First-principles data

Within a fit to the RPA's screening (on r2SCAN's bands), Bi2TlKS4 (space group P2/m, No. 10) is found to have a range-separation parameter of the model dielectric function of 1.19 Å⁻¹.
CaCN2 (space group R-3m, No. 166) was studied in GGA-PBEsol, where its B0 equals 75 GPa.
Cr3Si-type Nb3Sb was studied in PET-OMat-S (machine-learned potential), where its cell volume per atom equals 18.8 Å³/atom. In experiments on it, the volume is 18.24 Å³/atom (diffraction).
Within r²SCAN, MnYSi (space group P4/nmm, No. 129) is found to have a theoretical density of 4.93 g/cm³, a crystal binding energy relative to isolated atoms of 4.68 eV atom⁻¹ and a total density of states (TDOS) at EF of 0.38 per eV per atom.